Simulation summary

## TiMnSr4O8 in #65
r2SCAN+U results
bulk modulus: 139 GPa

## ZrNiBaS3 in #63
DFT (r2SCAN) results
elastic modulus c44: 28.9 GPa
elastic modulus c55: 37.0 GPa
elastic modulus c66: 50.9 GPa

## Tl2CdCa8 in #12
DFT (r2SCAN) results
DOS at EF with SOC: 0.39 per eV per atom

## Y5TeSe5 in C2/m
r2SCAN+rVV10 results
E_f: -2.02 eV per atom

## C6H6ClNO2S in Cc
r2SCAN+rVV10 results
number of electrons in occupied 2p states per N atom: 4.3
occupied N 2p band centre relative to the VBM: -4.68 eV
number of electrons in occupied 3p states per S atom: 1.6
occupied S 3p band centre relative to the VBM: -7.18 eV
number of electrons in occupied 3p states per Cl atom: 5.0
occupied Cl 3p band centre relative to the VBM: -2.70 eV

## β-Si3N4 in #176, Ge–P complex (Ge_Si–P_Si)
DFT (r2SCAN) results
remark: Ge_Si–P_Si(-5) has rearranged away from the named sites; some electrons of Ge_Si–P_Si(-5) may be the host's own; Ge_Si–P_Si(-5) may not be converged
metastable transition level ε(-5/-4) measured from the VBM: 4.59 eV

## Mo3N4 in #176
DFT (r2SCAN) results
V/N: 12.0 Å³ per atom

## Ga2Cu2SeS3 in #5, 300 K
DFT (r2SCAN) results
phonon frequency below which 50% of the heat is carried: 36 cm^-1
phonon frequency below which 90% of the heat is carried: 65 cm^-1

## AuLaS in #62
r2SCAN+rVV10 results
E_f: -1.56 eV per atom

## Al0.625Ga0.375As/In0.0625Ga0.9375As heterojunction on a (001) AlAs0.4375P0.5625 substrate
HSE06 + spin-orbit coupling results
conduction-band edge of the second layer above that of the first layer: -0.131 eV
valence-band edge of the first layer above that of the second layer: -0.397 eV
computed bandgap of the first layer: 1.792 eV
computed bandgap of the second layer: 1.264 eV

## B1 MgO, Mg 2p3/2 core electrons
hybrid DFT (HSE06) results
BE relative to the VBM: 46.82 eV

## GaAl2As3 in Cc, holes
r2SCAN + spin-orbit coupling results
Seebeck coefficient α for a doping density of 1e+18/cm³ at 300 K: 478 μV K⁻¹
Seebeck coefficient α for a doping density of 1e+19/cm³ at 300 K: 285 μV K⁻¹
Seebeck coefficient α for a doping density of 1e+20/cm³ at 300 K: 126 μV K⁻¹
Seebeck coefficient α for a doping density of 1e+21/cm³ at 300 K: 47 μV K⁻¹

## ZnZrNb2O8 in P2, interstitial H, in the growth that favours it most
r2SCAN with HSE06 band edges results
defect formation energy at the valence band maximum (q = +1): -2.54 eV
defect formation energy at the valence band maximum (q = 0): 1.64 eV
defect formation energy at the valence band maximum (q = -1): 6.00 eV

## ScLa3 in #221
r2SCAN+rVV10 results
G-modulus: 20 GPa
E-modulus: 50 GPa

## Mg2GeSe4 in #121, 600 K
r2SCAN+rVV10 results
intragranular κ_lat along the a axis (grain size 100 nm): 1.3 W/(m·K)
b-axis lattice thermal conductivity of a single 100 nm grain: 1.3 W/(m·K)
intragranular κ_lat along the c axis (grain size 100 nm): 1.8 W/(m·K)

## P63/mcm Zr5Si3(10-10) on P4/nmm LaOCl(001)
r2SCAN+rVV10 results
shortest distance across the interface: 2.61 Å
interface dipole Δ: 0.385 eV

## Na2HgO2 in I4/mmm, holes
r2SCAN + spin-orbit coupling results
maximum power factor divided by relaxation time at 300 K: 22 ×10¹⁰ W/(m K² s)
maximum power factor divided by relaxation time at 600 K: 40 ×10¹⁰ W/(m K² s)
maximum power factor divided by relaxation time at 900 K: 47 ×10¹⁰ W/(m K² s)

## C14H12CuN6NiO2 in #15
hybrid DFT (HSE06) results
computed Eg: 3.84 eV

## BiBa4As2 in #122
r2SCAN+rVV10 results
remark: metallic, and in good metals electrons carry most of the heat
K/G: 2.36
longitudinal elastic wave velocity (vl): 2.92 km/s
shear-wave speed cs: 1.52 km/s
average speed of sound: 1.70 km/s
Debye temperature θD: 151 K
minimum lattice thermal conductivity: 0.30 W/(m·K)

## RuAl in P4/mmm
DFT (r2SCAN) results
ρ(300 K): 6.8 μΩ-cm
expt.: RuAl (Pm-3m): resistivity 14.3 μΩ cm (polycrystal, 300 K, van der Pauw)

## C8H8Br2 in #14
r2SCAN+rVV10 results
average atomic basin volume of carbon from Bader analysis: 10.0 Å^3
average atomic basin volume of hydrogen from Bader analysis: 6.4 Å^3
average atomic basin volume of bromine from Bader analysis: 34.4 Å^3

## rutile SnO2 in P42/mnm, Ga on Sn's site next to Zn on Sn's site
hybrid DFT (HSE06) results
remark: the host may rearrange around Ga_Sn–Zn_Sn(0); the host may rearrange around Zn_Sn(+2)
pairing energy (Fermi energy at the valence band edge, positive if bound): 0.53 eV

## GaPtCuO4 in #74
DFT (r2SCAN) results
square root of the per-axis mean-square displacement (MSD) of Cu at 0 K: 0.050 Å
square root of the per-axis mean-square displacement (MSD) of Pt at 0 K: 0.025 Å
square root of the per-axis mean-square displacement (MSD) of Ga at 0 K: 0.036 Å
square root of the per-axis mean-square displacement (MSD) of O at 0 K: 0.050 Å

## PtK2F4Cl2 in #139
DFT-PBEsol results
remark: doubtful
directional harmonic mean hole mass ⟨1/mh*⟩⁻¹: 2.105 m_0